First-principles data

crystal, space group, case, method, remark, result, experiment
tetragonal HgTlAt, #129, -, r2SCAN+rVV10, -, "me* (DOS) 0.37 m0; conduction-band effective DOS at room temperature 5.7e+18 cm⁻³; energy separation between the two lowest conduction bands 0.00 eV; hole mass 0.48 m0; m*_DOS,h 1.2 m0; hole effective density of states (Nv) at room temperature 3.5e+19 cm⁻³", -
Cu2HgGeSSe3, Cm, at 2 GPa, HSE06 hybrid DFT, -, calculated energy band gap 0.8 eV, -
hexagonal SrPtP, #187, -, r2SCAN meta-GGA, -, total solar absorptance of an opaque surface 47 %; width of the energy range where the principal components of Re ε differ in sign 0.93 eV; absorptive part ε2 of the interband dielectric function averaged from 800 to 2500 nm 8.9, -
SnS2, R-3m, -1.2% uniaxial strain along [1-100], HSE06+D3, -, c-axis length 18.53 Å; mass density 4.301 g/cm³; avg. NN distance rNN 2.540 Å; d_min(S–first shell) 2.540 Å; distance from S to its farthest first-shell neighbor 2.559 Å; average Poisson strain 0.280 %, "unstrained SnS2 (hexagonal, P-3m1): density 4.5 g/cm³"
orthorhombic Ca2Co5C4, #69, -, r2SCAN meta-GGA, -, mass density 5.99 g/cm³, -
orthorhombic TaVAl, #74, -, r2SCAN meta-GGA, -, magnetization M 0.0 μB/atom, -
tetragonal ZrMo2N, #129, at the lattice parameters of ZrNb2N, DFT (PBEsol), -, calculated energy band gap 0.0 eV, -
CsNaFe9(PO4)6F2, P-1, -, r2SCAN+U, -, energy above the convex hull 2 meV per atom; mass density 4.01 g/cm³, -
orthorhombic Hf4Ru3Co, #47, at the lattice parameters of Hf4Fe3Co, DFT (PBEsol), -, avg. NN distance rNN 2.659 Å; average Ru-site bond length (8 nearest neighbors) 2.689 Å, -
orthorhombic CaPd2Al, #59, -, r2SCAN meta-GGA, -, palladium 4d occupation number per atom 9.5; normalized first moment of the occupied Pd 4d projected density of states about EF -3.26 eV; aluminum 3p occupation number per atom 2.3; normalized first moment of the occupied Al 3p projected density of states about EF -2.84 eV, -
Ta5NbC2N4, Amm2, -, HSE06 hybrid DFT, -, calculated energy band gap 0.0 eV, -
ilmenite-type MnGeO3, R-3, at 600 K, r2SCAN+U, -, lattice thermal conductivity (kL) 5.1 W/(m K); lattice thermal conductivity without isotope scattering 5.1 W/(m K); κL at 100 nm grain size 3.9 W/(m K); thermal diffusivity due to phonons 1.4 mm²/s; volumetric heat capacity at constant volume 3.64 MJ/(m³ K); anharmonic phonon linewidth as a percentage of phonon frequency (weighted by heat capacity) 4.0, -
monoclinic ScZr2, #15, -, r2SCAN meta-GGA, -, mean Sc Bader volume 14.3 Å3; mean Zr Bader volume 28.4 Å3, -
monoclinic ordered GeS0.5Se1.5, #8, -1.2% equibiaxial strain in (001), r2SCAN+D3(BJ), without LO-TO splitting, highest phonon wavenumber at q = 0 (without LO–TO splitting) 415 1/cm, -
Cs3RbPb2SnSi, Cc, -, HSE06 hybrid DFT, -, calculated energy band gap 1.2 eV, -
shimazakiite-4O (calcium pyroborate), -, -, r2SCAN meta-GGA, signs depend on the cell's orientation, piezoelectric strain coefficient d14 -0.6 pC/N; piezoelectric strain coefficient d25 4.6 pC/N; piezoelectric strain coefficient d36 1.5 pC/N, -
rhombohedral Ta5Ga2C3, #166, -, "the Boltzmann equation for a metal (r2SCAN, scaled by Ziman's formula, with PBEsol's spin-orbit correction)", -, "r2SCAN Ziman electron-phonon resistivity at 77 K, SOC-corrected where applicable 5.24 micro-ohm cm", -
orthorhombic Cd2ZnO3, #44, -, r2SCAN meta-GGA, -, cadmium 4d occupation number per atom 9.9; centre of gravity of the occupied Cd 4d states with respect to the top of the valence band -6.77 eV; zinc 3d occupation number per atom 9.9; centre of gravity of the occupied Zn 3d states with respect to the top of the valence band -4.42 eV; oxygen 2p occupation number per atom 5.3; centre of gravity of the occupied O 2p states with respect to the top of the valence band -2.34 eV, -
orthorhombic LiSr2Si3, #70, "(011) slab, top layer LiSi, then 2 Sr", r2SCAN meta-GGA, -, change in distance of the outermost Si atoms from the slab midplane on relaxation -0.02 Å; change in distance of the outermost Li atoms from the slab midplane on relaxation 0.11 Å, -
monoclinic PrHo3S6, #11, "(30-1) slab, top layer S, then 2 S", r2SCAN meta-GGA, 4f levels left out, calculated band gap at the surface 0.63 eV, -
tetragonal Co2VIn, #123, -, r2SCAN meta-GGA, -, absorptive part ε2 of the interband dielectric function averaged from 800 to 2500 nm 25, -
Ba2MnO3, C2/c, -, r2SCAN+U, -, rms atomic displacement of barium per Cartesian direction at 0 K 0.038 Å; rms atomic displacement of manganese per Cartesian direction at 0 K 0.043 Å; rms atomic displacement of oxygen per Cartesian direction at 0 K 0.066 Å, -
ErRh4B4, Ccce, -, r2SCAN meta-GGA, -, volume 12 Å3/atom, ErRh4B4 (P42/nmc): volume 11.48 Å³/atom (diffraction)
γ-TaNO, -, -4.5% [001] uniaxial strain, HSE06 hybrid DFT, -, calculated lowest direct band-gap energy E_dir 3.555 eV, "unstrained TaNO (C2/m): smallest direct gap 2.59 eV (powder, optical)"
orthorhombic MgZn2Te3, #36, -, r2SCAN meta-GGA, -, static εr 9, -
Fm-3m Pt (100) on F-43m TiPtGe (100), -, -, r2SCAN+rVV10, -, shortest interatomic distance across the interface 2.44 Å; dipole potential step across the interface 1.46 eV, -
interface of GaAs with InxGa1−xP (x = 0.4375) grown on GaAs(001), -, -, HSE06 with spin–orbit coupling, -, conduction band lineup (In0.4375Ga0.5625P measured from GaAs) 0.191 eV; valence band lineup (GaAs measured from In0.4375Ga0.5625P) 0.460 eV; calculated band gap of GaAs 1.30 eV; calculated band gap of In0.4375Ga0.5625P 1.95 eV, -
trigonal ordered HfSe0.5S1.5, #164, electrons in the conduction band, HSE06 with spin–orbit coupling, -, maximum S²σ/τ at room temperature for abs(S) ≥ 100 μV/K 3.8 ×10¹⁰ W/(m K² s), -
GaAlP2, R3m, -, r2SCAN meta-GGA, -, temperature derivative of the energy gap at room temperature -0.33 meV/K; zero-point renormalisation (ZPR) of Eg -76 meV; total bandgap shift (zero-point + thermal) at room temperature -142 meV; Eg(300 K) − Eg(0 K) -66 meV; average ion-clamped dielectric constant 8.30, -
tetragonal calcium chloride, -, electrons in the conduction band, HSE06 with spin–orbit coupling, -, "Seebeck coefficient (1e+18 cm⁻³ doping, 600 K) -603 μV/K; Seebeck coefficient (1e+19 cm⁻³ doping, 600 K) -406 μV/K; Seebeck coefficient (1e+20 cm⁻³ doping, 600 K) -217 μV/K; Seebeck coefficient (1e+21 cm⁻³ doping, 600 K) -92 μV/K", -
orthorhombic LaBrI2, #63, -1.5% equibiaxial strain in (010), HSE06+D3, -, lowest ω_opt(Γ) (< 0 if imaginary) 46.00 1/cm, -
Na3LaNd2Se6, C2/m, -, r2SCAN+rVV10, -, minimum neodymium–selenium bond distance d_min 2.96 Å; minimum lanthanum–selenium bond distance d_min 3.00 Å; minimum sodium–selenium bond distance d_min 3.02 Å, -